Calculated properties

crystal  symmetry  case  theory  remark  result  measured
MnO₅V₂  Cc, #9  -  r2SCAN+U  -  maximum atomic magnetic moment μ_max 3.91 μ_B; volume magnetization μ0M 0.00 T; energy gain of the FM state over the most stable alternative spin configuration -1 meV per magnetic atom  -
CdN₄Sr₃Ti  P4/nmm, #129  -  DFT (r2SCAN)  -  mass density 4.98 g cm⁻³; decomposition energy (negative if stable) 36 meV atom⁻¹; E_coh per atom 4.38 eV atom⁻¹  -
CLi  Immm, #71  -  DFT-PBE  -  mass density 1.34 g cm⁻³; decomposition energy (negative if stable) 4 meV atom⁻¹; E_coh per atom 4.73 eV atom⁻¹  density 1.3 g/cm³ (orthorhombic)
InN₂Y  P4̄m2, #115  -  DFT-PBEsol  without LO-TO splitting  highest phonon wavenumber at q = 0 (without LO–TO splitting) 559 cm⁻¹  -
LaCl  R-3m  -  r2SCAN+rVV10  -  V/N 33.0 Å^3/atom  -
Ge₃Ni₂Pt₂Si  Pm, #6  -  DFT (LDA)  -  density of states within about 0.2 eV of the Fermi energy 0.318 states/eV per atom  -
α-SnO  P4/nmm  sheet, 2 layers  DFT (LDA)  -  cleavage energy 0.49 J/m²  -
Si: the Si(001) surface with 1 B, 1 Ge and 1 Si added, structure f57365  -  -  Ours   (PBEsol)  -  energy referenced to the starting point 1.19 eV  -
AgBr₄Ga  I4₁/a, #88  -  r2SCAN+rVV10  -  mass density 4.54 g cm⁻³; decomposition energy (negative if stable) -16 meV atom⁻¹; E_coh per atom 2.79 eV atom⁻¹  -
zirconium(II) iodide (ZrI₂)  P1̄, #2  -  r2SCAN+D3  -  magnetic moment per atom 0.00 μB/atom  -
Ba(OH)Cl·2H₂O  P4/nmm, #129  -  DFT (r2SCAN)  -  mass density 3.18 g cm⁻³; decomposition energy (negative if stable) -15 meV atom⁻¹; E_coh per atom 3.94 eV atom⁻¹  -
aluminium diboride (AlB₂)  P6/mmm, #191  -  SCAN  -  density of states within about 0.4 eV of the Fermi energy 0.120 states/eV per atom  -
AsBGaN  P6̄m2, #187  +1% equibiaxial strain in (0001), other strain components zero  PET-OMAD-S+D3(BJ) (machine-learned potential)  -  E(ε) − E(0) 4.804 meV atom⁻¹; average in-plane stress (σxx + σyy)/2 (tensile > 0) 4.962 GPa  -
BiI₂Pd₂  R3m, #160  -  DFT-PBE  -  magnetic moment per atom 0.00 μB/atom  -
Al₃CuPt₄  Pbam, #55  -  DFT-PBE  -  K0 180 GPa  -
GeLaMnO  P4/nmm, #129  -  DFT (r2SCAN)  -  mass density 6.10 g cm⁻³; decomposition energy (negative if stable) 14 meV atom⁻¹; E_coh per atom 5.29 eV atom⁻¹; N(EF) 0.51 per eV per atom  -
BeSO4  I-4  -  PET-OMat-S+D3(BJ) (machine-learned potential)  -  V/N 11.6 Å^3/atom  volume 11.59 Å³/atom (diffraction)
Cu₃Ni₃Sn₂  P6̄m2, #187  -  DFT (r2SCAN)  -  second-order elastic constant C33 264.0 GPa; second-order elastic constant C44 58.99 GPa; Poisson's ratio from the Hill-averaged bulk and shear moduli 0.337; polycrystalline P-wave velocity 4.937 km s⁻¹; transverse sound velocity vt of the polycrystalline aggregate 2.448 km s⁻¹; Debye temperature (elastic) 346.1 K  -
NaVH4  P21/m  -  DFT (r2SCAN)  the magnetic order is undecided  magnetic moment per atom 0.33 μB/atom  -
6H-carborundum  P6₃mc, #186  +3% axial strain along [0001] at fixed cross-section  PET-OMat-S (machine-learned potential)  -  E(ε) − E(0) 14.72 meV atom⁻¹; σ (uniaxial, tension positive) 14.57 GPa  -
BaHo₂O₅Pd  P4/mbm, #127  -  r2SCANh  4f levels left out  computed minimum direct band gap 3.62 eV  -
AlAs₂Ga₂P  I4̄m2, #119  -  DFT-PBEsol  -  lowest zone-centre optic mode frequency (negative when imaginary) 80.29 cm⁻¹  -
cubic Laves phase lanthanum dialuminide  -  -  SCAN  -  density of states within about 0.2 eV of the Fermi energy 0.571 states/eV per atom  -
zinc antimonate (ZnSb₂O₆)  P3̄1m, #162  -  hybrid DFT (HSE06)  -  ΔEf -1.38 eV atom⁻¹  -
AsMnSr  P6₃/mmc, #194  -  DFT (r2SCAN)  -  V/N 25.1 Å^3/atom  -
Pb2SnIF5  Cm  -  r2SCAN+rVV10  -  mass density 7.26 g cm⁻³; decomposition energy (negative if stable) -10 meV atom⁻¹; E_coh per atom 3.99 eV atom⁻¹  -
fcc iridium  -  -  DFT-PBEsol  -  K0 391 GPa  bulk modulus 355 GPa (fcc, 300 K)
As₂K₂Pt  Cmcm, #63  -  optB86b-vdW  -  mass density 5.20 g cm⁻³; decomposition energy (negative if stable) 153 meV atom⁻¹; N(EF) 0.74 per eV per atom  -
La4In  I4/m  (121) surface  r2SCAN+rVV10  -  surface energy 0.91 J/m²  -
CsO₅V₂  P4/n, #85  -  r2SCAN+U  -  maximum atomic magnetic moment μ_max 0.65 μ_B; volume magnetization μ0M 0.00 T; energy gain of the FM state over the most stable alternative spin configuration -6 meV per magnetic atom  -
silicon(IV) oxide (SiO₂)  P2₁/c, #14  -  r2SCAN+rVV10  -  magnetic moment per atom 0.00 μB/atom  -
CdI2  P-3m1  -  r2SCAN+D4  -  computed minimum direct band gap 2.85 eV  CdI2 (4-layer polytype, P-3m1): smallest direct gap 3.6 eV (film, 150 nm, 295 K, optical absorption)